Simulation summary

- double perovskite FeSr2SbO6 in P21/c: GGA-PBE magnetization M 0.00 μB/atom
- YLuKRbO4 in Pmma: r²SCAN volume 16.1 A^3/atom
- mercuric molybdate in C2/c: HSE calculated direct band gap 3.80 eV
- zincblende boron monophosphide, (001) biaxial strain, ε = +3%: PET-OMat-S (machine-learned potential) strain energy per atom 21.72 meV/atom, mean biaxial stress (tension positive) 9.522 GPa
- InYb3F in Pm-3m: r²SCAN crystallographic density Dx 9.30 g/cm^3, energy above the convex hull of competing phases 133 meV/atom, cohesive energy 3.24 eV per atom, total density of states (TDOS) at EF 0.29 per eV per atom
- B1 indium mononitride, initial structure: rock salt: GFN1-xTB (tight binding) volume 14.3 A^3/atom; vs experiment: InN (P63mc): volume = 15.39 Å³/atom (diffraction)
- elemental barium in Im-3m: PBE+D3 electronic DOS in a window of about ±0.4 eV centered on the Fermi energy 1.388 states/eV per atom
- rocksalt thorium(IV) carbide in Fm-3m: phonons alone in PBEsol, at 300 K electron λ_mfp(300 K) 4.9 nm
- ZnZrHf in I4mm: GGA-PBE (remark: doubtful: it includes the strain energy of another functional's geometry) formation energy -0.20 eV per atom
- In7Lu in P4/mmm: r²SCAN calculated band-gap energy 0.00 eV
- wurtzite gallium mononitride in P63mc: r2SCAN+rVV10 volume 11.4 A^3/atom; vs experiment: volume = 11.52 Å³/atom (diffraction)
- HgNa2I4 in P-42m: GGA-PBEsol ε∞ (isotropic average) 3.553, isotropically averaged refractive index n(λ → ∞) 1.885
- MnCuO2 in C2/m: r²SCAN crystallographic density Dx 5.46 g/cm^3, energy above the convex hull of competing phases -12 meV/atom, cohesive energy 4.72 eV per atom; vs experiment: density = 5.49 g/cm³ (crednerite, calculated from cell)
- In2ScYN4 in R-3m: PET-OMAD-S (machine-learned potential) Voigt–Reuss–Hill shear modulus 89.10 GPa, E_Hill 228.7 GPa, stiffness matrix element C11 331.1 GPa, stiffness matrix element C12 116.6 GPa, stiffness matrix element C13 95.05 GPa, stiffness matrix element C33 310.1 GPa
- MnKTe2 in I-4m2: r2SCAN+rVV10 crystallographic density Dx 4.43 g/cm^3, energy above the convex hull of competing phases 124 meV/atom, cohesive energy 3.07 eV per atom, total density of states (TDOS) at EF 0.37 per eV per atom
- ZnCaAsF in P4/nmm: r2SCAN+rVV10 calculated band-gap energy 1.49 eV
- lanthanum yttriate in Cm: a learned potential energy of the lowest competing structure found in a search relative to this crystal (both relaxed with a machine-learning potential, not DFT) -17 meV/atom
- Ba2Sb in P4/nmm: r²SCAN crystallographic density Dx 5.05 g/cm^3, energy above the convex hull of competing phases 36 meV/atom, cohesive energy 3.28 eV per atom; vs experiment: Ba2Sb (La2Sb type, I4/mmm): density = 5.23 g/cm³ (X-ray diffraction)
- NbRuK2O6 in P4/mmm: r²SCAN largest atomic magnetic moment 1.27 Bohr magnetons, magnetization 0.00 T, energy advantage of parallel spin alignment over the best alternative arrangement -281 meV per magnetic atom
- BiIn3Li in P4mm, compare: mixture: RPBE RPBE equilibrium volume 27.20 A^3/atom, RPBE formation energy -0.141 eV per atom
- CuZnPS4 in I-4, temperature: 300, carriers: holes, doping: 19: r2SCAN's bands with HSE06's correction to the gap (with spin-orbit coupling) calculated band-gap energy (incl. SOC) 3.32 eV
- Ni Σ5(310) GB + Ta: VASP (PBEsol) interface separation work (W_sep) 4.93 J m-2, ΔE_seg -1.17 eV per solute, GB embrittlement potency -0.858 eV per solute, segregation energy of the least strongly bound solute atom -1.17 eV
- Y2GeSiO7 in Cm: rSCAN (remark: doubtful: it includes the strain energy of another functional's geometry) formation energy -3.16 eV per atom
- Sn2RhBaSb in I4mm: GGA-PBEsol crystallographic density Dx 7.66 g/cm^3, total density of states (TDOS) at EF 0.32 per eV per atom
- CaMgP2Se6 in P-31c: an optimally tuned hybrid with spin-orbit coupling calculated band-gap energy 3.83 eV
- lead orthoarsenate in R-3m: r²SCAN magnetization M 0.00 μB/atom
- WLi2KO3F3 in Immm: r2SCAN+rVV10 crystallographic density Dx 4.61 g/cm^3, cohesive energy 5.18 eV per atom
- SnInBa in Imm2: r²SCAN crystallographic density Dx 5.89 g/cm^3, energy above the convex hull of competing phases 31 meV/atom, cohesive energy 3.24 eV per atom, total density of states (TDOS) at EF 0.13 per eV per atom
- ZnSr2N2 in I4/mmm, (001) biaxial strain, ε = +2.25%: GGA-PBEsol lowest Γ-point phonon frequency excluding acoustic modes (imaginary reported as negative) 109.5 1/cm, orientation-averaged phonon thermal conductivity at room temperature 4.341 W/m-K, κph(300 K) perpendicular to the c axis 3.701 W/m-K, lattice contribution to the c-axis thermal conductivity at room temperature 5.623 W/m-K, Tr(κL)/3 at room temperature with zero isotopic mass variance 4.407 W/m-K
- thallium(III) oxychloride in Pmmn: HSE calculated band-gap energy 1.87 eV
- 1T-TiSeS in P3m1: HSE06 with spin-orbit coupling HSE06 band gap reduction due to spin-orbit coupling 0.00 eV
- La2BaSiN4 in I-42d: r2SCAN, of the electrons alone, at long wavelengths RI 2.737, birefringence δ 0.056